DFT results

DFT-r2SCAN gives intermetallic Ba₂AgAu₇ (space group P-4m2) a formation energy relative to the convex hull of 44 meV atom⁻¹, an energy of cohesion of 3.59 eV/atom, a density of states at the Fermi level of 0.23 per eV per atom, an unrenormalised electronic heat capacity coefficient of 5.5 mJ/(mol K²), a ρ of 12.02 g/cc and a ΔEf with SOC of -0.487 eV/atom.
DFT-r2SCAN gives the yttrium nickel aluminum sulfide Y₃NiAlS₇ (space group P6₃) a phonon entropy Sph(50 K) of 26 J/(mol K), a phonon entropy Sph(100 K) of 98 J/(mol K), a phonon entropy Sph(200 K) of 236 J/(mol K), a phonon entropy Sph(298 K) of 340 J/(mol K), a phonon entropy Sph(600 K) of 536 J/(mol K) and a phonon entropy Sph(1000 K) of 686 J/(mol K).
DFT-r2SCAN gives α-MnAs (space group P63/mmc) an isochoric heat capacity CV at T = 50 K of 13.6 J/(mol K), an isochoric heat capacity CV at T = 100 K of 32.2 J/(mol K), an isochoric heat capacity CV at T = 200 K of 44.2 J/(mol K), an isochoric heat capacity CV at T = 298 K of 47.2 J/(mol K), an isochoric heat capacity CV at T = 600 K of 49.2 J/(mol K) and an isochoric heat capacity CV at T = 1000 K of 49.6 J/(mol K). As measured, it has a heat capacity of 66.2 J/(mol K) (301 K, ferromagnetic state, below the transition).
PBEsol+DMFT predicts that the (0 0 1) intermetallic RuIr surface (space group Pmma) (4.7 Å thin film) has an electronic specific-heat coefficient γ of 4.734 mJ/(mol K²).
PET-OMAD-S (machine-learned potential) gives L12 Al₃Ti a linear CTE α_avg (300 K) of 10.67 10⁻⁶/K, a Grüneisen parameter at 300 K of 1.307, a Cp(300 K) of 89.88 J/(mol K) and an entropy at 298.15 K of 94.64 J/(mol K). Measurements on Al3Ti (I4/mmm) find a linear thermal expansion coefficient of 13.5 10⁻⁶/K. Measurements on Al3Ti (γ, I4/mmm) find a standard entropy of 94.6 J/(mol K) (298 K). Measurements on Al3Ti (I4/mmm) find a heat capacity of 98.38 J/(mol K) (298 K).
DFT-r2SCAN gives La2AuC2 (space group C2/c) a formation energy relative to the convex hull of 29 meV atom⁻¹, an energy of cohesion of 5.83 eV/atom, a density of states at the Fermi level of 0.55 per eV per atom, an unrenormalised electronic heat capacity coefficient of 6.50 mJ/(mol K²), a ρ of 7.58 g/cc and a ΔEf with SOC of -0.519 eV/atom.
PBEsol+DMFT predicts that a (110) film of MgCo3Al2 (about 8 Å thick, with Ga for the outermost Al) has an electronic specific-heat coefficient γ of 40.164 mJ/(mol K²).
DFT-r2SCAN predicts that the calcium lanthanum silicide Ca₂La₅Si₂ (space group Cmce) has a formation energy relative to the convex hull of 82 meV atom⁻¹, an energy of cohesion of 4.02 eV/atom, a density of states at the Fermi level of 0.82 per eV per atom, an unrenormalised electronic heat capacity coefficient of 17.28 mJ/(mol K²) and a ρ of 4.30 g/cc.
DFT-r2SCAN gives Ta3GaC (space group Cmcm) a formation energy relative to the convex hull of 4 meV atom⁻¹, an energy of cohesion of 7.42 eV/atom, a density of states at the Fermi level of 0.38 per eV per atom, an unrenormalised electronic heat capacity coefficient of 4.45 mJ/(mol K²), a ρ of 14.23 g/cc and a ΔEf with SOC of -0.570 eV/atom.
DFT-r2SCAN predicts that the scandium gallium oxide Sc₃GaO (space group Pm-3m) has a phonon entropy Sph(50 K) of 8.0 J/(mol K), a phonon entropy Sph(100 K) of 36.0 J/(mol K), a phonon entropy Sph(200 K) of 91.0 J/(mol K), a phonon entropy Sph(298 K) of 132.0 J/(mol K), a phonon entropy Sph(600 K) of 213.0 J/(mol K) and a phonon entropy Sph(1000 K) of 275.5 J/(mol K).
DFT-r2SCAN gives CaAu2Zn6 (space group P4/mmm) a formation energy relative to the convex hull of 62 meV atom⁻¹, an energy of cohesion of 2.27 eV/atom, a density of states at the Fermi level of 0.29 per eV per atom, an unrenormalised electronic heat capacity coefficient of 6.12 mJ/(mol K²), a ρ of 8.82 g/cc and a ΔEf with SOC of -0.301 eV/atom.
r2SCAN+rVV10 gives CrSiTe3 (space group R-3) an isochoric heat capacity CV at T = 50 K of 45.5 J/(mol K), an isochoric heat capacity CV at T = 100 K of 80.5 J/(mol K), an isochoric heat capacity CV at T = 200 K of 107.0 J/(mol K), an isochoric heat capacity CV at T = 298 K of 115.5 J/(mol K), an isochoric heat capacity CV at T = 600 K of 122.0 J/(mol K) and an isochoric heat capacity CV at T = 1000 K of 124.0 J/(mol K).
PET-OMAD-S (machine-learned potential) gives MgGeO3 (space group C2/m) a softest optical mode frequency at q = 0 (negative if unstable) of 128.8 cm-1, a linear CTE α_avg (300 K) of 9.610 10⁻⁶/K, a Grüneisen parameter at 300 K of 1.232, a Cp(300 K) of 91.20 J/(mol K) and an entropy at 298.15 K of 80.90 J/(mol K). Measurements on MgGeO3 (R-3) find a linear thermal expansion coefficient of 7.77 10⁻⁶/K (333 K, X-ray powder diffraction). Measurements on MgGeO3 (phase not stated) find a standard entropy of 70.5 J/(mol K) (298 K).
PBEsol+DMFT gives intermetallic NiSn₈ (space group P-62m) an electronic specific-heat coefficient γ of 9.027 mJ/(mol K²).
PBEsol+DMFT predicts that intermetallic RuCu₄Au₄ (space group I4/mmm) has an electronic specific-heat coefficient γ of 24.948 mJ/(mol K²).
r2SCAN+rVV10 gives the cesium cerium selenide CsCe₂Se₅ (space group Cmcm) a formation energy relative to the convex hull of 11 meV atom⁻¹, an energy of cohesion of 4.63 eV/atom, a density of states at the Fermi level of 1.01 per eV per atom, an unrenormalised electronic heat capacity coefficient of 19.12 mJ/(mol K²) and a ρ of 5.25 g/cc.